AuPt$_3$La$_2$Ge$_4$ [P-4m2, #115] was studied in r²SCAN, where its C11 equals 200 GPa, its C12 equals 72.8 GPa, its C13 equals 108 GPa, its C33 equals 189 GPa, its C44 equals 51.6 GPa and its C66 equals 28.9 GPa. Cu$_6$DyO$_8$Cl [Fm-3m, #225] was studied in r²SCAN (remark: 4f levels left out), where its calculated band gap of the insulating spin channel equals 0.30 eV. Hf2Zn2In [P4/mbm] was studied in r²SCAN, where its calculated electronic band gap E$_g$ with SOC included equals 0.00 eV. Within r²SCAN, CuCrSe2 [R3m] is found to have a C11 of 128 GPa, a C12 of 48.9 GPa, a C13 of 59.2 GPa, a C33 of 172 GPa, a C44 of 31.4 GPa and a C14 of -6.1 GPa. Within r2SCAN+rVV10, Ba$_7$I$_2$Br$_{12}$ [P-6, #174] is found to have a Pugh's ratio B/G of 2.64, a speed of sound (longitudinal) of 3.03 km s⁻¹, a transverse sound velocity of 1.52 km s⁻¹, an average speed of sound of 1.71 km s⁻¹, a T$_{Debye}$ of 155 K and a theoretical minimum κ$_L$ of 0.31 W/m-K. Within HSE06 + spin-orbit coupling, ScSnSe3 [Cmc21] is found to have a ratio of a-axis electrical conductivity to relaxation time at 300 K without doping of 140 ×10¹⁸ per Ω m s, a ratio of a-axis electrical conductivity to relaxation time at 600 K without doping of 140 ×10¹⁸ per Ω m s, a ratio of a-axis electrical conductivity to relaxation time at 900 K without doping of 140 ×10¹⁸ per Ω m s, an undoped electrical conductivity over relaxation time along the b axis at 300 K of 4.1 ×10¹⁸ per Ω m s, an undoped electrical conductivity over relaxation time along the b axis at 600 K of 4.1 ×10¹⁸ per Ω m s and an undoped electrical conductivity over relaxation time along the b axis at 900 K of 4.1 ×10¹⁸ per Ω m s. A native Sr interstitial in Bi$_2$Mg$_2$Sr [P-3m1, #164] (under the most favorable growth conditions for the defect) was studied in r2SCAN+rVV10 with HSE06 band edges (remark: further charges may be stable), where its E$_{form}$ at the VBM (q = +2) equals 0.08 eV, its E$_{form}$ at the VBM (q = +1) equals 1.19 eV and its E$_{form}$ at the VBM (q = 0) equals 2.31 eV. Within GGA-PBEsol, Zr4NO [Cmmm] is found to have an atomic volume of 16 A^3/atom. CsCdS$_3$C$_3$N$_3$ [P2$_1$/c, #14] was studied in r²SCAN, where its mean net atomic charge of Cs from Bader analysis equals 0.89 e, its mean net atomic charge of Cd from Bader analysis equals 1.22 e, its mean net atomic charge of C from Bader analysis equals 0.55 e, its mean net atomic charge of N from Bader analysis equals -1.41 e and its mean net atomic charge of S from Bader analysis equals 0.16 e. Within r2SCAN+rVV10 with HSE06 band edges, Fm-3m CaF2(111) on R-3m GeSb2Te4(0001), fit 2 is found to have a valence band offset E$_v$(CaF$_2$) − E$_v$(GeSb$_2$Te$_4$) of -5.23 eV and a conduction band offset E$_c$(CaF$_2$) − E$_c$(GeSb$_2$Te$_4$) of 4.04 eV. Within r²SCAN, Zn$_4$Mg$_2$Ba$_3$ [C2/m, #12] is found to have an average atomic basin volume of barium from Bader analysis of 31.8 Å^3, an average atomic basin volume of magnesium from Bader analysis of 15.5 Å^3 and an average atomic basin volume of zinc from Bader analysis of 37.1 Å^3. a Zr$_5$Ge$_3$/O-terminated diamond(111) Schottky junction was studied in r²SCAN, where its specific interfacial energy equals -5.50 J m-2. Within r2SCAN+rVV10, P$_4$N$_4$Cl$_8$ [P4$_2$/n, #86] is found to have an E above hull of 6 meV atom⁻¹, an atomization energy per atom of 3.52 eV atom⁻¹ and a theoretical density of 2.30 g cm⁻³. In experiments on it, the density is 2.18 g/cm³ (pycnometry). Al$_2$Zr$_3$N [P4$_1$32, #213] was studied in r²SCAN, where its average atomic basin volume of zirconium from Bader analysis equals 15.7 Å^3, its average atomic basin volume of aluminum from Bader analysis equals 20.5 Å^3 and its average atomic basin volume of nitrogen from Bader analysis equals 12.5 Å^3. PtY$_4$SeS$_2$ [P2/m, #10] was studied in r²SCAN, where its C46 equals 18.2 GPa. trigonal BaSi$_2$ [P-3m1, #164] (under biaxial strain of -0.75% in the (0001) plane) was studied in GGA-PBEsol, where its atomic volume equals 24 A^3/atom. Experimentally, unstrained BaSi2 (P-3m1) has a volume of 25.20 Å³/atom (diffraction). Within r2SCAN+U, Fe$_2$Cu$_2$La$_2$Ba$_2$O$_{11}$ [P4mm, #99] is found to have a formation energy from the elements of -2.3 eV atom⁻¹. Ta2AgO6 [P-1] was studied in TM (remark: doubtful: it includes the strain energy of another functional's geometry), where its formation energy from the elements equals -2.2 eV atom⁻¹. Within r2SCAN+rVV10, C8H4F3NO3 [Pnma] is found to have a V$_{zz}$(N) of -2.44 ×10²¹ V/m², a N-site field-gradient asymmetry parameter of 0.08, a N quadrupolar coupling constant C$_Q$ (absolute value) of 1.20 MHz and a highest N NQR frequency of 0.926 MHz. Within r²SCAN, Pd$_3$Mg [Fm-3m, #225] is found to have an average atomic basin volume of magnesium from Bader analysis of 5.5 Å^3 and an average atomic basin volume of palladium from Bader analysis of 18.6 Å^3. Within HSE06 + spin-orbit coupling, Al0.5625Ga0.4375As/Al0.9375Ga0.0625As0.6875P0.3125 on Al0.75Ga0.25As(001) is found to have a conduction band offset E$_c$(Al$_{0.9375}$Ga$_{0.0625}$As$_{0.6875}$P$_{0.3125}$) − E$_c$(Al$_{0.5625}$Ga$_{0.4375}$As) of -0.354 eV, a valence band offset E$_v$(Al$_{0.5625}$Ga$_{0.4375}$As) − E$_v$(Al$_{0.9375}$Ga$_{0.0625}$As$_{0.6875}$P$_{0.3125}$) of 0.308 eV, a calculated band gap E$_g$ of Al$_{0.5625}$Ga$_{0.4375}$As of 1.952 eV and a calculated band gap E$_g$ of Al$_{0.9375}$Ga$_{0.0625}$As$_{0.6875}$P$_{0.3125}$ of 1.907 eV. RbInP2O7 [P21/c] (at 300 K) was studied in r²SCAN, where its frequency ω at which the normalized cumulative κ$_L$ reaches 50% equals 50 cm^-1 and its frequency ω at which the normalized cumulative κ$_L$ reaches 90% equals 273 cm^-1. Within r2SCAN with HSE06 band edges, a native O interstitial in cubic V$_2$HfO$_7$ [Pa-3, #205] (under the most favorable growth conditions for the defect) is found to have an E$_{form}$ at the VBM (q = +2) of 0.33 eV, an E$_{form}$ at the VBM (q = +1) of 0.71 eV, an E$_{form}$ at the VBM (q = 0) of 2.26 eV and an E$_{form}$ at the VBM (q = -2) of 7.20 eV. Au$_2$Ta$_2$C [R-3m, #166] was studied in DFT-LDA, where its atomic volume equals 15 A^3/atom.